DFT results

- Ca2VO3(AsO4) (Cm), at 300 K: r2SCAN isochoric heat capacity 2.11 MJ/(m³ K)
- Co3RhSn3Ge3Te6 (R3, No. 146): strained cells' levels (r2SCAN, without spin-orbit coupling) electrons' deformation potential 2.5 eV
- hafnium aluminum nitride Hf6Al6N (Fd-3m, No. 227): r2SCAN volume 17.1 Å³ per atom
- Sc-Pt-Co compound ScPt2Co (P4/mmm, No. 123): LDA formation energy -0.79 eV per atom
- antiperovskite Cr3AsN: r2SCAN colour CIELAB (L*) 75
- barium titanium trisulfide (BaTiS3) (P21/m, No. 11): r2SCAN+rVV10 shifted to the HSE06 gap refractive index at 589 nm (nearly perpendicular to the ab plane) 2.74, refractive index at 589 nm (at 5° from a) 2.88, refractive index at 589 nm (along b) 3.97; vs observed: BaTiS3 (P63/mmc): refractive index 2.61 (in the basal plane, polarised FTIR with ellipsometry)
- Ni-Ir-Pt compound Ni2IrPt3 (Cmmm, No. 65): r2SCAN with spin–orbit coupling orbital moments (spins along a, Ir) 0.010 μB
- cubic InP(110) on a tetragonal CuInSe2(110) substrate: r2SCAN+rVV10 with HSE06 band edges (remark: this method missed its lab check) conduction offset (film less substrate) 0.46 eV